r2SCAN+rVV10 run on CsSmMgCl6 (space group P312) finished: valence-band separation Ev1 − Ev2 = 0.00 eV
r²SCAN run on BaInSn4 (space group Immm) finished: R(450 nm) = 68 %, R(550 nm) = 68 %, R(633 nm) = 69 %, R(650 nm) = 69 %
r²SCAN run on AuGaS2 (space group Cc), at 300 K finished: median speed of the phonons responsible for heat conduction along the easiest heat-flow direction = 1.5 km/s, median lifetime of phonons carrying heat along the best-conducting direction = 39 ps
r²SCAN run on chalcopyrite ZnSnN2 (space group I-42d) finished: frequency of the highest phonon mode = 690 cm^-1, highest long-wavelength LO phonon frequency ωLO = 686 cm^-1, arithmetic mean of the phonon frequencies = 358 cm^-1, first-moment Debye temperature = 686 K, largest gap in the phonon spectrum = 165 cm^-1, vibrational zero-point energy = 66.5 meV/atom
r²SCAN run on Zn2SnGeN4 (space group Pmn21), (110) surface, ending in GeN over ZnN, from the bulk band edges finished: VBM depth below vacuum = 5.6 eV
PBE+D3 run on Ni3Sn4 (space group C2/m) finished: elastic constant C33 = 179 GPa, elastic constant C44 = 67.9 GPa, elastic constant C66 = 50.2 GPa
r²SCAN run on Hf6C3O2N (space group C2/m) finished: CIELAB lightness L* = 86, redness (a*) = -6, CIELAB b* = 26, C*ab = 27
TASK run on gallium monoselenide (space group P63/mmc), lattice fixed to that of GaS finished: calculated band-gap energy = 2.0 eV; vs experimental value: unstrained GaSe (P63/mmc): band gap 2.0 eV
r2SCAN+rVV10 run on cubic Th (111) deposited on trigonal HfS2 (0001) finished: d_min (film–substrate) = 2.89 Å, interface dipole = -1.64 eV
HSE run on Hf2Pt9Ga (space group P4/mmm), neutral platinum-site vacancy (site 2 of 4), 24-site supercell finished: density of states within about 0.4 eV of the Fermi energy = 0.305 states/eV per atom
r2SCAN+rVV10 run on BiIn2GaSe6 (space group C2/c) finished: electron effective mass me* along the b direction = 0.31 m0, c-axis electron effective mass = 0.34 m0, effective mass of electrons normal to the (100) plane = 2.2 m0
r²SCAN run on Cs4RbF5 (space group I4/m) finished: average Bader volume of Cs = 35.8 Å^3, average Bader volume of Rb = 27.5 Å^3, average Bader volume of F = 18.2 Å^3
r²SCAN run on YPd2Sb2 (space group P4/nmm) finished: Bader partial charge averaged over Y sites = 1.77 e, Bader partial charge averaged over Pd sites = -0.76 e, Bader partial charge averaged over Sb sites = -0.13 e
HSE run on NaAgGa2O4 (space group Pc) finished: total magnetic moment per atom = 0.0 μ_B/atom
r²SCAN run on ScRh4Sn2 (space group R-3m) finished: Sc-site Vzz = -0.01 ×10²¹ V/m², Sn-site Vzz = 1.71 ×10²¹ V/m², EFG asymmetry (Sn) = 0.00
r2SCAN+rVV10 run on C6H8Cl2CuN4 (space group P-1) finished: compression modulus = 18 GPa
r²SCAN run on alpha-bismuth tetratitanate(1 0 0) surface, outermost layer a half-occupied layer of BiO, subsurface a half-occupied layer of O, a half-occupied layer of O, a half-occupied layer of BiO and Ti finished: perpendicular relaxation of the outermost oxygen atoms away from the slab's central plane = -0.04 Å, perpendicular relaxation of the outermost bismuth atoms away from the slab's central plane = -0.19 Å
GGA-PBEsol run on MgIr2Al2 (space group Pmmn) finished: calculated band-gap energy = 0.0 eV
r²SCAN run on YAlB4 (space group P6/mmm), (11-24) surface finished: specific surface energy = 1.9 J m-2
r²SCAN run on YFe3 (space group P63/mmc) finished: Y 4d PDOS at EF (states/eV/Y atom) = 0.28, Fe 3d PDOS at EF (states/eV/Fe atom) = 0.45
r2SCAN+rVV10 run on C12H16Cu3N16O2 (space group C2/m) finished: E_hull = 281 meV/atom, cohesive energy = 4.59 eV per atom, density = 2.18 g/cc
r²SCAN run on V4CrGa (space group C2/m) (remark: metallic, and in good metals electrons carry most of the heat) finished: bulk modulus divided by modulus of rigidity = 1.57, longitudinal sound velocity = 5.84 km/s, speed of sound (transverse waves) = 3.43 km/s, mean acoustic wave velocity = 3.80 km/s, Debye characteristic temperature = 475 K, minimum lattice thermal conductivity = 1.2 W m-1 K-1
r²SCAN run on Ta4C3(10-17) surface (space group R3m) finished: specific surface energy = 2.6 J m-2
r2SCAN+rVV10 run on Cs6CdBr8 (space group Fm-3m) finished: valence-band separation Ev1 − Ev2 = 0.00 eV
r2SCAN+rVV10 run on Ac2RhCl (space group R-3m) finished: Fermi-level DOS including spin-orbit effects = 0.19 per eV per atom
PBE0 run on hexagonal La2O3 (space group P-3m1), N on O's site next to Sr on La's site (remark: N_O–Sr_La(+6) may not be converged; the host may rearrange around N_O(+7); N_O(+7) may not be converged) finished: complex binding energy for (N_O-Sr_La)^{+6} formed from N_O^{+7} + Sr_La^{-1} (positive = bound) = 1.07 eV
r2SCAN with spin–orbit coupling run on CrNi6Rh2 (space group C2/m) finished: magnetization due to electron spin = 0.29 T
r2SCAN+rVV10 run on Ba4PtSb2(2 1 1) surface (space group I-42d) (remark: perhaps lowered by a distortion) finished: specific surface energy = 0.6 J m-2
r2SCAN with spin–orbit coupling run on Na3Ag5Cl8 (space group R-3m) finished: r²SCAN energy gap with spin-orbit interaction = 2.06 eV
GGA-PBEsol run on In4BAs3Sb2 (space group Cm), -1% isotropic strain within the (001) plane finished: volume = 27 Å³ per atom
PET-OMAD-S (machine-learned potential) run on CdPbSb2 (space group I-42d) finished: compression modulus = 39 GPa
r²SCAN run on CeCr2Al20(1 1 0) surface (space group Fd-3m), outermost layer a half-occupied layer of CrAl, subsurface 2 Al finished: half the trace of the surface stress tensor (tensile positive) = 2.0 N/m